Crystal, Symmetry, System, measured, Theory, Remark, Result
6H-Ba3SrTa2O9, -, -, volume = 16.35 Å³/atom (diffraction), r²SCAN, -, mean atomic volume 16.5 Å³ per atom
non-crystalline Zn-In-O (cation ratio Zn:In = 60:40), -, -, -, r²SCAN, a learned potential made the glass, static relative permittivity εr 13.3
Ce2RuAl, P63cm, -, -, r²SCAN, -, mass density 7.80 g/cm³
Sn3Si3CGe5, Cm, "As substituting for Ge (site 1 of 5), 1 in 15", -, r²SCAN, -, lattice parameter a 13.19 Å; lattice parameter b 4.015 Å; lattice constant c 11.29 Å; average distance from the impurity site to the 4 nearest atoms 2.570 Å; lattice volume change on a per-atom basis 0.184 %
Ti3V2N4, C2/m, -, -, r²SCAN, -, mean atomic volume 10.0 Å³ per atom
Tl2PbNpS4, P2/m, -, -, HSE06, -, calculated minimum direct energy gap 1.42 eV
FeCo3, Fm-3m, dilute Mn solute, -, r²SCAN, it replaces Co; with a chemical potential of 0.0 eV for the replaced atom, dissolution energy from the elemental solute -0.64 eV
CaMg3Ag, Cmmm, -, -, r²SCAN, -, width of the photon-energy range with hyperbolic dispersion 0.00 eV; mean imaginary part of the interband dielectric function from 800 to 2500 nm 38
Sn6Ge5Si, P3m1, "neutral vacant Sn site (site 6 of 6), simulation box of 36 atoms", -, LAK, -, N(E) within ~0.4 eV of EF 0.182 states/eV per atom
SnTiS2Se2, P3m1, pressurized to 2 GPa, -, r²SCAN+rVV10, -, lowest zone-center optical phonon frequency (negative if imaginary) 20.95 cm-1
Ge3Si6C, R3m, -, -, r²SCAN, without LO-TO splitting, highest phonon wavenumber at q = 0 (without LO–TO splitting) 732 cm-1
BaMg2Bi2, I4/mmm, -, -, r²SCAN + spin-orbit coupling, -, energy separation of the spin-split valence bands 0.00 meV; α (VB spin splitting) 0.00 eV Å; SOC-induced conduction-band spin splitting 0.00 meV; CB spin-splitting coefficient α 0.00 eV Å
Sr3TiIrO7, I4mm, 193Ir Mössbauer spectrum, -, r²SCAN, -, Ir IS vs. Ir metal -1.22 mm/s
β-gallium oxide, C2/m, vacancy–vacancy complex (Va_Ga–Va_O), -, r²SCAN, v_Ga–v_O can rearrange into a lower defect; at or just beyond a band edge in HSE06, (-/3-) charge transition level above the VBM 3.22 eV
BaLa2NbN4, Cmcm, -, -, r²SCAN, -, unscreened free-carrier plasma energy ħω_p 2.58 eV; lowest unscreened intraband plasma energy over electric-field directions 2.02 eV; lowest plasmon energy 1.41 eV; optical transparency window width ΔE above the plasmon 0.00 eV; solar absorptance of an opaque sample 71 %; VLT (10 nm film) 83 %
zincblende aluminum phosphide, F-43m, geometry optimized with r2SCAN, "band gap = 2.45 eV (300 K, indirect absorption edge)", evGW0, -, calculated electronic band gap 2.82 eV
Ba4Sb2SiSe11, Cmc21, -, "Ba4Sb2SiSe11 (orthorhombic, Cmcm): density = 5.291 g/cm³ (170 K, calculated from X-ray cell)", r²SCAN+rVV10, -, E_hull 0.0 meV atom⁻¹; cohesive energy 4.05 eV atom⁻¹; mass density 5.29 g/cm³; ΔHf (incl. SOC) -1.321 eV atom⁻¹
Ag2Ga2TeSe3, C2, -, -, r²SCAN + spin-orbit coupling, "The undoped crystal's own electrons and holes change the coefficient by 10 μV/K or more up to 10¹⁸ per cm³ at 900 K, and the second set's often at heavier doping and lower temperature too. Those values hang on the gap, and on giving electrons and holes the same relaxation time. r2SCAN usually makes a gap too narrow. HSE06 gives these bands a gap of 1.29 eV", undoped conductivity σ divided by scattering time τ at 600 K 0.0015 ×10¹⁸ per Ω m s; undoped conductivity σ divided by scattering time τ at 900 K 0.040 ×10¹⁸ per Ω m s
NbSn5, Pmma, -, -, r²SCAN, -, Re(ε) at 633 nm -2.3; imaginary part of the dielectric function at 633 nm 42
Rh3Ir, P4/mmm, -, -, r²SCAN, -, Fermi-level DOS including spin-orbit effects 1.14 per eV per atom; cohesive energy per atom with spin-orbit coupling (SOC) 5.56 eV atom⁻¹
Ag2HgBr2I2, P1, -, -, GFN1-xTB (tight binding), -, lowest zone-center optical phonon frequency (negative if imaginary) 37.63 cm-1
BiCoO(AsO4), P-1, -, -, r²SCAN+U and HSE06, -, high-frequency dielectric constant 4.06; ionic contribution to the dielectric constant 9.17; n 2.01; n_max − n_min 0.091; electronic zero-frequency reflectivity R(0) 0.113; electronic contribution to the polarizability 12.9 Å³ per formula unit
lead squarate, I41/amd, -, -, r²SCAN, -, B/G 4.78; longitudinal elastic wave velocity (vl) 4.37 km s⁻¹; transverse acoustic velocity 1.77 km s⁻¹; vm 2.00 km s⁻¹; Debye temperature θD 239 K; minimum lattice contribution to the thermal conductivity 0.71 W/(m K)
ordered Sn0.2Ge0.8, Imma, +2.4% (100) biaxial strain, -, PET-OMat-S (machine-learned potential), without LO-TO splitting, highest phonon wavenumber at q = 0 (without LO–TO splitting) 252 cm-1
Ca2CoZrO6, P21/c, -, -, r²SCAN+U, -, "rms vibrational amplitude of Ca in the a direction at 298 K 0.081 Å; Ca rms displacement from equilibrium along b, ⟨u_b²⟩^(1/2), at 298 K 0.082 Å; root-mean-square displacement of calcium along the c axis at 298 K 0.083 Å; rms vibrational amplitude of Co in the a direction at 298 K 0.050 Å; Co rms displacement from equilibrium along b, ⟨u_b²⟩^(1/2), at 298 K 0.051 Å; root-mean-square displacement of cobalt along the c axis at 298 K 0.051 Å"
YOF(0001) (R-3m)/CuAlS2(101) (I-42d) stack, -, -, -, r²SCAN+rVV10 with HSE06 band edges, -, valence band discontinuity ΔEv (positive if higher in YOF) -2.73 eV; conduction band discontinuity ΔEc (positive if higher in YOF) 0.80 eV
hexagonal La2O3, P-3m1, Ge on La's site, -, PBE0, -, metastable (-/2-) charge transition level above the VBM 5.19 eV; metastable (2-/3-) charge transition level above the VBM 4.59 eV
Fe2P5O15, Pc, -, -, r²SCAN+U, -, single-crystal elastic constant C44 53.2 GPa; single-crystal elastic constant C55 36.6 GPa; single-crystal elastic constant C66 33.4 GPa; single-crystal elastic constant C15 0.3 GPa; single-crystal elastic constant C25 14.9 GPa; single-crystal elastic constant C35 3.1 GPa
In3AsSb2, F222, -, -, r²SCAN, -, E_form -0.02 eV atom⁻¹
C5H5ClN2, P21/c, -, -, r²SCAN+rVV10, -, E_hull 284 meV atom⁻¹; cohesive energy 4.79 eV atom⁻¹; mass density 1.54 g/cm³
LuYSi2O7, C2, -, -, r²SCAN, -, single-crystal elastic constant C46 27.4 GPa
SrGeOS2, P212121, -, -, r²SCAN, -, compression modulus 31 GPa